First-principles data

Task: estimate the DFT-r2SCAN result for Pd6SbTe2 (I4mm).
Answer: formation energy from the elements -0.4 eV per atom

Measurements on Pd3Pb (Pm-3m) find a formation enthalpy of -118.4 kJ/mol (high-temperature direct synthesis calorimetry).
Q: What does MS2 give for Pd3Pb (Pm-3m)?
A: The formation energy from the elements is -0.3 eV per atom.

Task: estimate the MACE-MPA-0 (machine-learned potential) result for Ti4MoC4 (I4/m).
Answer: formation energy from the elements -0.8 eV per atom

Q: What does r²SCAN+U give for Cu2 Fe3 O24 P6 Sn1 (P1)?
A: The formation energy from the elements is -2.0 eV per atom.

Q: What does DFT-r2SCAN give for Mn3 V1 Zr2 (P6_3/mmc)?
A: The formation energy from the elements is -0.2 eV per atom.

Q: What does DFT-r2SCAN give for Fe1 Pd1 Pt1 (Cmmm)?
A: The formation energy from the elements is -0.2 eV per atom.

Task: estimate the DFT-r2SCAN result for Al1 Au1 Cu2 Zn1 (P2_1/m).
Answer: formation energy from the elements -0.2 eV per atom

Task: estimate the DFT-r2SCAN result for Al2 N7 Sc2 Y3 (I4/mmm).
Answer: formation energy from the elements -1.7 eV per atom

Task: estimate the DFT-r2SCAN result for As1 In1 K1 (C2/m).
Answer: formation energy from the elements -0.6 eV per atom

Q: What does optB88-vdW give for Mo2 Se4 Te2 Zr1 (Cm) (remark: doubtful: it includes the strain energy of another functional's geometry)?
A: The formation energy from the elements is -0.6 eV per atom.

Q: What does DFT-r2SCAN give for Cs1 F6 Rb1 Ti1 (P312)?
A: The formation energy from the elements is -3.5 eV per atom.

Q: What does PET-MAD-S 1.6 (machine-learned potential) give for Na1 Po1 S1 Se1 (P2/c) (superlattice with 2/2 periodicity)?
A: The formation energy from the elements is -0.6 eV per atom.

Q: What does DFT-r2SCAN give for In1 N2 Y3 (P6_3/mmc)?
A: The formation energy from the elements is -1.5 eV per atom.

Task: estimate the r²SCAN+rVV10 result for Cu1 Ru1 W1 (I4mm).
Answer: formation energy from the elements 0.2 eV per atom

Task: estimate the DFT-r2SCAN result for barium hydrosulfide (Ba(SH)2) (Pnma).
Answer: formation energy from the elements -1.1 eV per atom

Task: estimate the optB88-vdW result for Sc2SbBi (R-3m) (remark: doubtful: it includes the strain energy of another functional's geometry).
Answer: formation energy from the elements -0.9 eV per atom

Q: What does r²SCAN+rVV10 give for S1 Si1 Te1 (P2_1/c) (remark: doubtful: it includes the strain energy of another functional's geometry)?
A: The formation energy from the elements is -0.4 eV per atom.

Q: What does MACE-MPA-0 (machine-learned potential) give for Ag4 Bi1 Cu4 Sb3 (P-43m)?
A: The formation energy from the elements is 0.1 eV per atom.

Task: estimate the DFT-PBEsol result for Ge1 Nb4 Sn3 Zr4 (Amm2).
Answer: formation energy from the elements -0.5 eV per atom

Q: What does r²SCAN+D4 give for Al1 Ga5 P4 Sb2 (Cm) (remark: doubtful: it includes the strain energy of another functional's geometry)?
A: The formation energy from the elements is -0.3 eV per atom.

Task: estimate the PET-MAD-S 1.6+D3(BJ) (machine-learned potential) result for LiHfPdAl (F-43m).
Answer: formation energy from the elements -0.6 eV per atom

Q: What does DFT-r2SCAN give for Cs4BiSb3N4 (Cm)?
A: The formation energy from the elements is -0.3 eV per atom.

Q: What does MS0 give for Au1 Ge1 In1 S2 Se2 (C2) (superlattice with 1/1 periodicity) (remark: doubtful: it includes the strain energy of another functional's geometry)?
A: The formation energy from the elements is -0.3 eV per atom.

Q: What does rVV10 give for Nb1 S2 Se2 Ta1 (Pm) (superlattice with 2/2 periodicity)?
A: The formation energy from the elements is -0.9 eV per atom.